DFT results

Compound; Symmetry; Case; lab value; Method; Remark; Result
AgCa4Pd; No. 124; -; -; r²SCAN; -; "absorptive part of the interband relative permittivity at 0.5 eV 51; absorptive part of the interband relative permittivity at 0.75 eV 39; absorptive part of the interband relative permittivity at 1 eV 30; absorptive part of the interband relative permittivity at 1.25 eV 17; absorptive part of the interband relative permittivity at 1.5 eV 10; absorptive part of the interband relative permittivity at 2 eV 4.7"
BaGe2Li2Mg2; No. 166; -; volume 22.88 Å³/atom (298 K, diffraction); r2SCAN+rVV10; -; V/N 22.6 Å³/atom
CN4Si2; No. 41; n-type conduction; -; HSE06 + spin-orbit coupling; -; "Seebeck coefficient (1e+18 cm⁻³ doping, 300 K) -572 uV/K; Seebeck coefficient (1e+19 cm⁻³ doping, 300 K) -374 uV/K; Seebeck coefficient (1e+20 cm⁻³ doping, 300 K) -184 uV/K; Seebeck coefficient (1e+21 cm⁻³ doping, 300 K) -63 uV/K"
VB2(10-11) grown on CuPN2(100); -; -; -; r2SCAN+rVV10; -; "minimum distance across the interface d_min 1.48 Å; dipole-induced potential shift at the interface -0.285 eV"
In5Pt2Sc4; No. 55; -; -; r²SCAN; -; bulk modulus 84 GPa
film of HfGa3 on β-Ga2O3(001); -; -; -; r2SCAN with HSE06 band edges; this method failed its lab check; "Schottky barrier Φn -0.01 eV; Schottky barrier Φp 4.20 eV"
ruthenium monosilicide (RuSi); No. 187; spin polarisation off; RuSi (cubic): density 8.246 g/cm³; r²SCAN; -; "density 7.61 g/cc; cohesive energy 5.99 eV atom⁻¹; N(EF) 0.464 per eV per atom"
Cu10LaSr; No. 47; -; -; r²SCAN; -; D(EF) 0.47 per eV per atom
Ba2HfTiO6; P4mm; K on Ba's site, in the growth that favours it most; -; r2SCAN with HSE06 band edges; further charges may be stable; formation energy (EF = Eg/2) -0.25 eV
CoGa2Ni; No. 123; -; -; r2SCAN+DMFT at 600 K with a fixed double counting; -; sensitivity of the electrical resistivity to a factor-of-ten decrease in the assumed scattering rate 77 %
Cs2TlAs; P21/m; (010) surface, 9.9 Å film; -; SCAN; doubtful: it includes the strain energy of another functional's geometry; specific surface energy 0.22 J/m2
monolayer PtS2/TiN(100); -; -; -; r2SCAN+rVV10; -; "work of adhesion W_adh for rigid separation 1.364 J/m2; sheet-to-surface distance 2.571 Å; work function Φ of the contact 2.847 eV; vacuum level with the sheet relative to that without it 2.073 eV"
OSe3Te; No. 1; -; -; r2SCAN+rVV10; -; net spin moment 0.00 μ_B/atom
F6Li2Na2Ni; No. 162; -; -; HSE; -; max. abs. magnetic moment per Ni atom (within atomic spheres) 1.77 μB
silver difluoride (AgF2); No. 64; -; AgF2 (alpha-AgF2, Pbca): band gap 2.2 eV (ceramic, spectroscopic ellipsometry); HSE; -; theoretical energy gap 2.65 eV
Ca2PPt; No. 38; -; -; r²SCAN; -; "reflectance (λ = 450 nm) 35 %; reflectance (λ = 550 nm) 37 %; reflectance (λ = 633 nm) 38 %; reflectance (λ = 650 nm) 37 %"
K2PbCeS4; P2/m; -; -; r2SCAN+rVV10 shifted to the HSE06 gap; -; "theoretical blueshift of the absorption onset from the bandgap 0.38 eV; theoretical maximum power conversion efficiency of a 0.5 μm thick solar cell from direct absorption 20.8 %"
yttrium hexaboride (YB6); No. 221; -; -; MS2; -; V/N 9.7 Å³/atom
Ta5Nb6Mo; Cmmm; -; -; r²SCAN; -; worst-axis resistivity scaling figure of merit ρ0 × λ 7.08 ×10⁻¹⁶ Ω m²
InTcZr2; No. 123; -; -; r²SCAN; -; smallest principal value of the phonon-limited resistivity tensor at 300 K 30.82 μΩ·cm
NbPt4Zn3; P4/mmm; -; -; r²SCAN; -; "D(EF) with spin-orbit interaction 0.30 per eV per atom; binding energy per atom relative to free atoms (SOC included) 4.55 eV atom⁻¹"
O1-nickel dioxide; No. 164; ε = +1.5% along [1-100], all other strain components zero; -; rev-vdW-DF2; -; "total energy per atom referenced to zero strain 2.065 meV atom⁻¹; σ (uniaxial, tension positive) 4.966 GPa"
hexagonal beta-copper thiocyanate; -; -; -; r²SCAN; -; "mn* parallel to the (001) plane 2.6 m₀; effective mass of electrons along the crystallographic c axis 0.37 m₀"
NaCdP; P63/mmc; -; -; r²SCAN; -; net spin moment 0.00 μ_B/atom
YScIr4; F-43m; -; -; r²SCAN; -; "D(EF) with spin-orbit interaction 0.73 per eV per atom; binding energy per atom relative to free atoms (SOC included) 6.45 eV atom⁻¹"
amorphous Ti0.5Al0.2Te0.3O1.9; -; -; -; r2SCAN+rVV10; a learned potential made the glass; density 4.31 g/cc
BaCaBi4O8; R3m; -; -; r²SCAN; -; "Vzz at the Ba nucleus -4.40 ×10²¹ V/m²; electric field gradient asymmetry η at the barium nucleus 0.00; modulus of the barium nuclear quadrupole coupling e²Qq/h 25.1 MHz; highest-frequency Ba NQR line 12.5 MHz; Vzz at the Ca nucleus -2.13 ×10²¹ V/m²; electric field gradient asymmetry η at the calcium nucleus 0.00"
full-Heusler Co2GaMn; -; -0.8% uniaxial strain parallel to [110]; -; HSE; doubtful; lowest zone-center optical phonon frequency (negative if imaginary) 179.8 cm⁻¹
C13H12N4O; P-1; -; -; r2SCAN + spin-orbit coupling; -; "VB spin splitting 0.00 meV; valence-band spin-splitting constant 0.00 eV Å; spin-splitting energy ΔE (CB) 0.00 meV; CB spin-splitting coefficient α 0.00 eV Å"
Zr2TaIn; P4/mmm; -; -; r²SCAN; -; "unscreened plasma energy of the conduction electrons 4.23 eV; smallest principal Drude plasma energy ħω_p 2.70 eV; lowest volume plasmon energy Ep 16.82 eV; solar absorptance at zero transmittance 46 %; T_lum (film thickness 10 nm) 24 %; hyperbolic spectral bandwidth Δ(ħω) 0.00 eV"
film of YAs on Cd2SeTe(110); -; -; -; r2SCAN with HSE06 band edges; "this method failed a lab check: a barrier's change between two contacts on one III–V crystal; this method failed a lab check: a barrier's change between two nitrides or other such compounds on Si or Ge"; "Schottky barrier Φn -0.240 eV; Schottky barrier Φp 1.34 eV"
Cu2In3Zr3; No. 189; -; -; r²SCAN; -; "unscreened plasma energy of the conduction electrons 2.35 eV; smallest principal Drude plasma energy ħω_p 2.16 eV; lowest volume plasmon energy Ep 14.20 eV; solar absorptance at zero transmittance 45 %; T_lum (film thickness 10 nm) 22 %; hyperbolic spectral bandwidth Δ(ħω) 0.00 eV"